Cu₃Fe₄ThO₁₂ (Im3̄, no. 204) / r2SCAN / maximum local magnetic moment: 3.55 Bohr magnetons / Js: 0.87 T / magnitude of the spin polarisation of the Fermi-level density of states: 85 % / energy of the lowest non-ferromagnetic order relative to the ferromagnetic state: 18 meV per magnetic atom
Li2GaAlS4 (I-4) / HSEsol / atomic volume: 19.5 Å^3/atom
K2HfAs2O6 (R-3m) / G₀W₀@r²SCAN / calculated minimum direct gap minus fundamental gap from G0W0, excluding exciton binding: 0.42 eV
PbCdSe₂ (R3̄m, no. 166) / PBEsol (remark: doubtful) / relative permittivity εr (electronic contribution, averaged over directions): 16.55 / isotropically averaged refractive index n(λ → ∞): 4.069
Li₂ZnWO₅ (P4/nmm, no. 129) / r2SCAN / net magnetic moment μ: 0.00 Bohr magnetons per atom
rock salt TiN / RPBE / atomic volume: 9.8 Å^3/atom [observed: volume = 9.49 Å³/atom (diffraction)]
RbMn₄AsSe₃ (Amm2, no. 38) / r2SCAN / formation energy: -0.92 eV/atom
WO₂ (P6₃/mmc, no. 194) / PBE+D3(BJ) / effective mass of electrons: 0.57 m₀